First-principles data

## Y3GaO6 in Cmc21, holes
r2SCAN with spin–orbit coupling results
Seebeck coefficient at 600 K and a carrier concentration of 1e+18 cm⁻³: 727 μV/K
Seebeck coefficient at 600 K and a carrier concentration of 1e+19 cm⁻³: 529 μV/K
Seebeck coefficient at 600 K and a carrier concentration of 1e+20 cm⁻³: 330 μV/K
Seebeck coefficient at 600 K and a carrier concentration of 1e+21 cm⁻³: 136 μV/K

## trigonal In₂Al₄As₃Sb₃ in P3m1, #156, substitutional Bi on the Sb site (site 3 of 3), 1 of 12 replaced
GGA-PBEsol results
ΔE_sub: 0.5 eV

## tetragonal La₂NiBi₆ in P4̄m2, #115
GGA-PBEsol results
shear modulus G: 22 GPa
tensile modulus: 60 GPa

## tetragonal Cs₂TiI₅ in I4mm, #107
r2SCAN+U+rVV10 results
hull distance: 61 meV per atom
ρ: 4.11 g/cm³
ΔEf with SOC: -1.327 eV per atom

## MgVN2 in R-3m
r2SCAN+SOC results
magnetization M: 0.2 Bohr magnetons per atom

## CaTiN2 in Pmmn
GGA-PBEsol results
a-axis length: 3.584 Å
lattice parameter b: 3.904 Å
lattice parameter c: 7.483 Å
ρ: 3.678 g/cm³
average nearest-neighbor distance: 2.006 Å
experiment: a = 3.613, b = 3.937, c = 7.542 Å (293 K, diffraction, on the paper's own axes)

## orthorhombic SrRhAs₂ in Cmcm, #63
r2SCAN meta-GGA results
g(EF): 0.54 per eV per atom

## monoclinic BaAg₂SiSe₃S in Cm, #8
r2SCAN+rVV10 results
heat of formation: -1.0 eV per atom

## orthorhombic Ba₂CaAl₂Ge₂ in Immm, #71
r2SCAN meta-GGA results
Ba 5d partial density of states at the Fermi level per eV per Ba atom: 0.44
Ca 3d partial density of states at the Fermi level per eV per Ca atom: 0.38
Al 3p partial density of states at the Fermi level per eV per Al atom: 0.22
Ge 4s partial density of states at the Fermi level per eV per Ge atom: 0.005
Ge 4p partial density of states at the Fermi level per eV per Ge atom: 0.096

## amorphous Si₀.₅₈Mg₀.₃₄Ca₀.₀₈O₁.₀₇N₀.₃₄
r2SCAN+rVV10 results
remark: a learned potential made the glass
mass density: 2.764 g/cm³
tensile modulus: 112.911 GPa
mean cation coordination number: 4.379
average bond length: 1.889 Å
energy of formation from the elements: -2.536 eV per atom

## hexagonal Mg₂BeBN₃ in P6₃/mmc, #194
SevenNet-0 (machine-learned potential) results
heat of formation: -0.9 eV per atom

## monoclinic Ge₂SnO₄ in C2/m, #12
OFR2 results
effective mass of electrons: 0.46 m0

## rhombohedral BeMg₃S₂Se₂ in R3m, #160
r2SCAN meta-GGA results
heat of formation: -1.4 eV per atom

## rhombohedral RbBe₂CrF₈ in R3̄, #148
r2SCAN+U results
average Bader volume of Rb: 27.2 Å3
average Bader volume of Be: 1.3 Å3
average Bader volume of Cr: 7.4 Å3
average Bader volume of F: 15.1 Å3

## rhombohedral Ba₂PtCuZn₆ in R3̄m, #166
r2SCAN meta-GGA results
minimum Cu–Zn interatomic distance: 2.46 Å
minimum Pt–Zn interatomic distance: 2.49 Å
minimum Ba–Zn interatomic distance: 3.44 Å

## Ti2NiOsSb2 in I-42d
r2SCAN shifted to the HSE06 gap results
zero-frequency electronic refractive index: 4.27
ε∞: 18.2
real refractive index (589 nm): 5.51
birefringence in the long-wavelength limit: 0.020
refractive-index anisotropy at 589 nm: 0.120
threshold energy for direct absorption of 1 per micrometer: 1.28 eV